Measured properties

formula & method & unit cell volume [Å³] \\
\hline
HfSiPd (Pnma, 12 atoms per cell, diffraction) & experiment & 192.5 \\
GdCo3Ni2 (alloy, P6/mmm, 6 atoms per cell, powder X-ray diffraction) & experiment & 84.44 \\
Cs2CoCl4 (orthorhombic Pnam, Pnma, 28 atoms per cell, single crystal, Pnam setting, single-crystal X-ray diffraction) & experiment & 938.1 \\
ZnFe2O4 (spinel, Fd-3m, Z = 8) & experiment & 601.6 \\